## orthorhombic ScZr₂In₃ (Cmmm)
DFT (PBEsol) results
bulk modulus: 93 GPa

## orthorhombic NaCa₂TcO₅ (Immm)
r2SCAN meta-GGA results
energy of formation: -2.4 eV per atom

## hexagonal Hf₅Ge₃ (P6₃/mcm), La_Hf (8-fold site), sublattice concentration 1/20
MACE-MPA-0 (machine-learned potential) results
substitution energy: 2.0 eV

## trigonal Ag₃AlGa₂S₆ (P31m)
DFT (PBEsol) results
mean electron mass: 0.33 electron masses

## rhombohedral Sc₃Zr₄TaN₈ (R-3m)
HSE06 hybrid DFT results
theoretical band gap with spin-orbit coupling: 0.00 eV

## tetragonal CsRb₂TcO₄ (I-4)
DFT (PBEsol) results
lowest optical phonon at the zone centre (negative if imaginary): 46.29 cm⁻¹
mean electronic relative permittivity: 3.465
long-wavelength refractive index (mean over directions): 1.861

## cubic PbO₂ (Fm-3m)
PET-OMAD-S (machine-learned potential) results
volume: 13 Å³ per atom
lab value: PbO2 (P42/mnm): volume = 13.87 Å³/atom (diffraction)

## monoclinic CsCoRhCl₆ (C2)
r2SCAN+U+rVV10 shifted to the HSE06 gap results
refractive index at 589 nm (along c): 1.85
refractive index at 589 nm (along a): 1.90
refractive index at 589 nm (along b): 1.90

## MnTi(SO4)3 (R3c)
r2SCAN+U results
Neel temperature: 5.2 K
mean field temperature: 7.2 K
Curie Weiss temperature: -6.8 K
magnon bandwidth: 0.75 meV
fastest magnon speed: 0.45 km/s

## tetragonal CaCrCoC₂ (I-4m2), FM configuration
TM results
theoretical band gap: 0.0 eV

## orthorhombic CaAs₂ (Cmcm)
r2SCAN meta-GGA results
unscreened plasma energy of free electrons: 5.19 eV
least unscreened plasma energy over polarisations: 0.92 eV
lowest plasmon: 16.22 eV
plasmonic quality −ε1/ε2 at 633 nm: 0.52
sunlight absorbed by an opaque piece: 39 %

## monoclinic LaAgTeSe (P2₁/c)
r2SCAN+rVV10 results
field gradient Vzz (Ag): 3.75 ×10²¹ V/m²
field gradient's asymmetry (Ag): 0.66
field gradient Vzz (La): -6.51 ×10²¹ V/m²
field gradient's asymmetry (La): 0.76
quadrupole coupling size (La): 32.4 MHz
highest NQR line (La): 6.51 MHz

## brownmillerite Sr₂MnAlO₅
r2SCAN+U results
spontaneous polarisation: 2.3 μC/cm²
switching barrier upper bound: 15.7 meV/atom

## monoclinic TaNbSe₄ (C2/m)
r2SCAN+rVV10 results
unscreened plasma energy of free electrons: 4.15 eV
least unscreened plasma energy over polarisations: 2.31 eV
lowest plasmon: 20.73 eV
plasmonic quality −ε1/ε2 at 633 nm: 0.03
sunlight absorbed by an opaque piece: 55 %

## hexagonal LaPt₂Al (P6₃/mmc)
r2SCAN meta-GGA results
reflectance (450 nm): 45 %
reflectance (550 nm): 38 %
reflectance (633 nm): 52 %
reflectance (650 nm): 54 %

## Cs2LiAlCl6 (Fm-3m)
DFT (PBEsol) results
theoretical smallest direct gap: 3.940 eV

## monoclinic C₈H₄N₄S₂ (P2₁/c)
r2SCAN+rVV10 results
distance to the next valence band: 0.01 eV

## Hf₃Rh₅/Ga₂AsSb(110) stack
r2SCAN meta-GGA results
interface energy: 0.60 J/m²

## 8H-ZnS (P63mc)
r2SCAN meta-GGA results
electron Frohlich coupling: 0.534
electron polaron binding: 23 meV
electron polaron mass: 0.22 m_e
mean longitudinal polar phonon: 42 meV

## monoclinic C₁₂H₂₈NiP₂Se₄ (P2₁/c), under an applied pressure of 4.5 GPa
rVV10 results
remark: doubtful: the cell isn't fully relaxed
mean electron mass: 2.06 electron masses

## cubic AgCdCr₄Se₈ (F-43m)
r2SCAN meta-GGA results
elastic constant (C11): 91.8 GPa
elastic constant (C12): 61.5 GPa
elastic constant (C44): 20.8 GPa

## monoclinic Tl₂PmSmSe₄ (P2/m)
r2SCAN+rVV10 results
electron density of states mass: 1.9 m_e
effective density of conduction states at 300 K: 6.3e+19 per cm³
distance to the next conduction band: 0.02 eV
hole mass: 0.28 m_e
hole density of states mass: 0.29 m_e
effective density of valence states at 300 K: 4e+18 per cm³

## tetragonal BaGd₂PdO₅ (P4/mbm)
r2SCAN meta-GGA results
largest spin moment within a sphere: 6.84 μB
mean spin splitting in the top 1 eV of filled states: 0.017 eV
mean spin splitting in the bottom 1 eV of empty states: 0.020 eV
best other order less best altermagnet: 0.0 meV per magnetic atom

## orthorhombic CsNaCaI₃Br (Pmc2₁)
r2SCAN meta-GGA results
shear modulus: 8 GPa
Young's modulus: 20 GPa